DFT results

We ran r2SCAN on tetragonal RbPt4P (No. 85) (no spin) and found that its theoretical band gap E_g is 0.00 eV.
When tetragonal ordered Ga0.5Al0.5Sb (No. 115) (+0.75% biaxial strain in the (001) plane) is calculated with PBE0, the theoretical band gap E_g is 1.55 eV.
When the (100) surface plane of monoclinic RuRh5 (No. 12) (11.3 Å film) is calculated with PBE, the theoretical band gap E_g is 0.00 eV.
When rhombohedral ScAlCO (No. 166) is calculated with PBE0, the theoretical band gap E_g is 1.86 eV.
We ran r2SCAN on hexagonal Pd2InSb (No. 187) and found that its theoretical band gap E_g is 0.00 eV.
We ran HSE06 on orthorhombic Y2UO6 (No. 71) and found that its theoretical band gap E_g is 3.11 eV.
When trigonal Li2Pd3Ag (No. 164) is calculated with r2SCAN, the theoretical band gap E_g is 0.00 eV.
We ran HSE06@PBE on cubic Ba4SO3 (No. 221) and found that its theoretical band gap E_g is 3.18 eV.
We ran LDA on wurtzite ZnTe (No. 186) and found that its theoretical band gap E_g is 1.38 eV. Experiment gives ZnTe (P63mc) a band gap of 2.3 eV (nanostructure, micro-photoluminescence of single nanowires at room temperature).
When cubic NaCaSb (No. 216) is calculated with GW (G0W0 from r²SCAN), the theoretical band gap E_g is 2.74 eV.
We ran HSE06 on monoclinic CoFeF6 (No. 14) and found that its theoretical band gap E_g is 4.00 eV.
We ran HSE06 on trigonal ordered SrMg1.5Cd0.5As2 (No. 156) and found that its theoretical band gap E_g is 1.70 eV.
When TeCl4 (Fdd2) is calculated with r²SCAN+rVV10, the theoretical band gap E_g is 2.58 eV.
We ran r2SCAN on orthorhombic NaNiAl2 (No. 63) (no spin) and found that its theoretical band gap E_g is 0.00 eV.
When hexagonal Li2CuAs (No. 194) is calculated with PBE, the theoretical band gap E_g is 0.00 eV.
When chalcopyrite MgSiN2 (I-42d) is calculated with HSE06@PBE, the theoretical band gap E_g is 4.79 eV. Measurements on MgSiN2 (wurtzite-type superstructure, orthorhombic, Pna21) find a band gap of 5.6 eV (powder, X-ray absorption and emission spectroscopy).
When Tl3AlF6 (Fm-3m) is calculated with HSE06, the theoretical band gap E_g is 4.65 eV.
When KInS2 (R-3m) is calculated with G0W0 with spin-orbit coupling, the theoretical band gap E_g is 3.24 eV.
When monoclinic CsTlF2 (No. 15) is calculated with r²SCAN+rVV10, the theoretical band gap E_g is 3.97 eV.
We ran DD-r²SCANH with spin-orbit coupling on rhombohedral Cs2Sn2O3 (No. 160) and found that its theoretical band gap E_g is 4.36 eV.
When greenockite (CdS) (at 2 GPa) is calculated with HSE06@PBE, the theoretical band gap E_g is 2.19 eV. Experiment gives CdS (hexagonal, P63mc) at ambient pressure a band gap of 2.42 eV.
When KLiBi2O6 (R3) is calculated with HSE06@PBE, the theoretical band gap E_g is 0.92 eV.
When hexagonal LaPt5 (No. 191) is calculated with revPBE, the theoretical band gap E_g is 0.00 eV. In experiments on it, the band gap is 0 eV (CaCu5 type, a metal, no gap).
When tetragonal Na6HfO5 (No. 107) is calculated with HSE06, the theoretical band gap E_g is 4.00 eV.
We ran revPBE+D3(BJ) on tetragonal NaAlGe (No. 129) and found that its theoretical band gap E_g is 0.00 eV.
We ran PBE on trigonal LiMnVF6 (No. 163) and found that its theoretical band gap E_g is 0.33 eV.
We ran r2SCAN on monoclinic CaPu2O6 (No. 15) and found that its theoretical band gap E_g is 0.55 eV.
We ran HSE06 on iron pyrite (FeS2) and found that its theoretical band gap E_g is 1.85 eV.
We ran GW (G0W0 from PBE) on SiGe (P-6m2) and found that its theoretical band gap E_g is 0.86 eV. Measurements on Si0.5Ge0.5 (alloy, amorphous) find an optical gap of 1.43 eV (film, hydrogenated a-Si,Ge:H, about 50 at.% Ge, magnetron sputtered, Tauc plot).
We ran PBE+D3 on GaSb (+1.5% biaxial strain in the (110) plane, other dimensions held) and found that its theoretical band gap E_g is 0.00 eV. Measurements on unstrained GaSb (cubic, F-43m) find a band gap of 0.7 eV (300 K).
We ran B3LYP on tetragonal SnSi5 (No. 119) (-3% biaxial strain in the (001) plane) and found that its theoretical band gap E_g is 1.30 eV.
We ran PBEsol on orthorhombic RbAlSiS4 (No. 23) and found that its theoretical band gap E_g is 3.48 eV.